Calculated properties

r2SCAN+rVV10 run on Hg15O2 (No. 166), NSP calculation finished: computed bandgap energy = 0.00 eV
r2SCAN run on calcite-type sodium nitrate finished: computed bandgap energy = 3.55 eV
HSE06@PBE run on AlBP2 (No. 115) finished: computed bandgap energy = 1.33 eV
HSE06 run on tin(II) iodide (No. 59) finished: computed bandgap energy = 1.76 eV; vs expt.: SnI2 (C2/m): band gap 2.4 eV
B3PW91 run on Si2GeSn (P-4m2) finished: computed bandgap energy = 1.25 eV
mBJ run on cubic potassium fluorosilicate (No. 225), pressure: 12 GPa finished: computed bandgap energy = 12.34 eV; vs expt.: K2SiF6 (Fm-3m) at ambient pressure: optical gap 9.6 eV (powder, 7.3 K, exciton peak in synchrotron VUV luminescence excitation spectrum)
r2SCAN run on Y3AuO6 (No. 2) finished: computed bandgap energy = 2.33 eV
HSE06@PBE run on cadmium telluride, +1% biaxial strain parallel to (001), zero out-of-plane strain finished: computed bandgap energy = 1.35 eV; vs expt.: unstrained CdTe (β, F-43m): band gap 1.44 eV (300 K)
HSE06@PBE run on α-LiAlO2 (R-3m), (11-20) surface, 14.0 Å film finished: computed bandgap energy = 5.25 eV
HSE06@PBE run on ferroelectric lithium tantalate (No. 161), (11-20) facet, 7.7 Å thick finished: computed bandgap energy = 4.94 eV; vs expt.: bulk LiTaO3 (R3c): optical gap 4.64 eV (single crystal, optical absorption)
r2SCAN run on Na2Yb2Bi2F (No. 139) finished: computed bandgap energy = 0.00 eV
r2SCAN run on Mg2Co2O(OH)7 (No. 6) finished: computed bandgap energy = 1.44 eV
PBEsol run on half-Heusler TiNiSi, pressure: 15 GPa finished: computed bandgap energy = 0.84 eV
PBE run on Si2CGe (R3m) finished: computed bandgap energy = 0.00 eV
HSE06@PBE run on B4SbP3 (No. 215) finished: computed bandgap energy = 1.59 eV
HSE06 run on Cs3Ba2Pa3O11 (No. 123) finished: computed bandgap energy = 3.82 eV
HSE06 run on BiCuSeCl2 (No. 62) finished: computed bandgap energy = 1.80 eV; vs expt.: band gap 1.33 eV (powder, 300 K, diffuse reflectance)
PBE0 run on zincblende boron nitride, biaxially strained by +1% in the (001) plane finished: computed bandgap energy = 6.35 eV; vs expt.: unstrained BN (zincblende, F-43m): band gap 6.22 eV
r2SCAN run on LiYTiO4 (No. 129) finished: computed bandgap energy = 2.81 eV
GW (G0W0 from r2SCAN) run on GeSiH2Cl6 (No. 143) finished: computed bandgap energy = 8.39 eV
r2SCAN run on Na4HgCd2Zn (No. 115) finished: computed bandgap energy = 0.00 eV
HSE06 run on KCuZrSe3 (Cmcm) finished: computed bandgap energy = 1.01 eV; vs expt.: band gap 0.9 eV (powder, diffuse reflectance)
HSE06 run on HfPdSi (No. 62) finished: computed bandgap energy = 0.00 eV
HSE06 run on Cs3CuAg2P2 (No. 12) finished: computed bandgap energy = 1.96 eV